DFT results

With DFT (r2SCAN), we obtain for Nb3CrAl2C2 (P3m1) an atomic volume of 13.7 Å3/atom.

With r2SCAN+rVV10, we obtain for BaSr5Ni2O8 (C2) an atomic volume of 15.7 Å3/atom.

With DFT (r2SCAN), we obtain for chalcopyrite BeGeN2 an atomic volume of 9.2 Å3/atom.

With DFT (r2SCAN), we obtain for Ti4CuPt3Al8 (I4/mmm) an atomic volume of 15.1 Å3/atom.

Calculations on PdSiP (C2/m) with DFT (r2SCAN) yield an atomic volume of 17.6 Å3/atom.

Calculations on tetragonal bismuth ferrite (+2.4% [110] uniaxial strain) with r2SCAN+rVV10 yield an atomic volume of 13.0 Å3/atom. Experimentally, unstrained BiFeO3 (R3c) has a volume of 12.46 Å³/atom (298 K, diffraction).

Calculations on GeSiO4 (Cmmm) with rigid-ion Morse (force field) yield an atomic volume of 8.9 Å3/atom.

With DFT (r2SCAN), we obtain for Zn8Si (I4/mmm) an atomic volume of 14.5 Å3/atom.

With PET-OMAD-S+D3(BJ) (machine-learned potential), we obtain for RbKZrCl6 (I-4) an atomic volume of 26.1 Å3/atom.

With DFT (r2SCAN), we obtain for MgSi4C4 (R-3m) an atomic volume of 10.8 Å3/atom.

Calculations on TiPd2Ag4 (C2/m) (-1% uniaxial strain along [010]) with EAM (force field) (remark: doubtful: it relaxed to a cell whose proportions differ from the given one's by over 8%) yield an atomic volume of 16.5 Å3/atom.

Calculations on MgZrTiO5 (Cmc21) (at 2 GPa) with DFT-PBEsol yield an atomic volume of 12.2 Å3/atom.

With r2SCAN+rVV10, we obtain for SrBiSb (P21/m) an atomic volume of 32.9 Å3/atom.

Calculations on Pd8CuAu (Cmmm) with hybrid DFT (HSE06) yield an atomic volume of 15.0 Å3/atom.

Calculations on Ti3NbC2P2 (P3m1) with DFT (r2SCAN) yield an atomic volume of 12.8 Å3/atom.

Calculations on La5YMg4 (P4/mmm) with DFT (r2SCAN) yield an atomic volume of 32.5 Å3/atom.